Simulation summary

- glassy aluminum silicon boron strontium oxide (Al0.57Si0.2B0.16Sr0.07O1.565): r²SCAN+rVV10 (remark: a learned potential made the glass) longitudinal elastic wave speed 6.28 km/s, transverse acoustic velocity 3.56 km/s
- cubic Mg2Pb (space group Fm-3m): optB86b-vdW sound velocity, longitudinal 3.67 km/s, transverse elastic wave velocity 2.19 km/s, Debye temperature 240 K; vs measured: Debye temperature = 244 K
- diamond cubic Si (space group Fd-3m): RPBE sound velocity, longitudinal 8.65 km/s, transverse elastic wave velocity 5.27 km/s, Debye temperature 627 K; vs measured: longitudinal speed of sound = 9050 m/s (average value), transverse speed of sound = 5.5 km/s, Debye temperature = 645 K (compiled low-temperature limit)
- orthorhombic Cl4Cs2Cu (space group Pnma): PBE+D3 sound velocity, longitudinal 2.32 km/s, transverse elastic wave velocity 1.05 km/s, Debye temperature 107 K